Computed values

Na5BrI4 (space group I4/mmm); DFT-r2SCAN; hole effective mass (harmonic mean over directions): 1.029 m_e
tetragonal La₂RuPd (space group No. 123); HSE12s (remark: doubtful); average Fermi velocity: 4.876 10⁵ m/s
orthorhombic Bi₂Se₂S (space group No. 62); DD-r2SCANH with spin-orbit coupling; calculated band gap: 1.00 eV
monoclinic TaWMo₂Se₈ (space group No. 8), neutral Mo-on-Se antisite defect (site 8 of 8), 24-atom cell; HISS; DOS near E_F (about ±0.4 eV): 0.021 states/eV per atom
orthorhombic Ba₂ZnP₂ (space group No. 72), at 600 K; r2SCAN+rVV10; lattice component of thermal conductivity (κ_l): 1.1 W/mK; lattice thermal conductivity κ_l in the absence of isotopic disorder: 1.1 W/mK; lattice thermal conductivity κ_L for 100 nm grains: 0.90 W/mK; lattice heat diffusivity: 0.77 mm²/s; isochoric volumetric heat capacity: 1.45 MJ/(m³ K); mode-heat-capacity-weighted average anharmonic linewidth as a percentage of frequency: 5.8
orthorhombic CoPO₄ (cobalt(III) phosphate) (space group No. 29); DFT-HSE06; magnitude of the largest Co magnetic moment within atomic spheres: 2.98 Bohr magnetons; magnitude of the largest O magnetic moment within atomic spheres: 0.14 Bohr magnetons; vs experiment: CoPO4 (Pnma): ordered moment 3.1 μB (for Co, neutron powder diffraction)
CaZr₀.₅Sn₀.₅O₃/SrZrO₃ interface on a (001) KTaO₃ substrate; a dielectric-dependent hybrid + SOC; barrier height for holes going from CaZr₀.₅Sn₀.₅O₃ to SrZrO₃: -0.162 eV; calculated band gap of CaZr₀.₅Sn₀.₅O₃: 6.653 eV; calculated band gap of SrZrO₃: 5.897 eV
tetragonal Be₅Te₃Se₂ (space group No. 119), mobile holes (h⁺); r2SCAN + SOC; maximum PF/τ at room temperature with a Seebeck coefficient of at least 100 μV/K in magnitude: 3.0 ×10¹⁰ W/(m K² s); maximum PF/τ at 600 K with a Seebeck coefficient of at least 100 μV/K in magnitude: 15 ×10¹⁰ W/(m K² s)
orthorhombic Mg₂AgAl (space group No. 47); DFT-r2SCAN; width of the photon-energy range with hyperbolic dispersion: 0.00 eV; interband ε_2 averaged over 800–2500 nm: 52
La2TiO5 (space group Pnma), self-trapped electron; DFT-r2SCAN; trapping energy E_trap: 0.76 eV; energy level below the conduction band minimum: 1.83 eV; energy cost of the lattice distortion: 1.07 eV
Sr5Al2Sb6 (space group Pbam), 121Sb Mössbauer spectrum; r2SCAN+rVV10; average isomer shift relative to InSb: 0.88 mm/s
tetragonal Cu₂HgSnS₄ (space group No. 121), Cu-on-Hg antisite defect, in the growth that favours it most; r2SCAN with HSE06 band edges; formation energy (E_F = E_g/2): 0.37 eV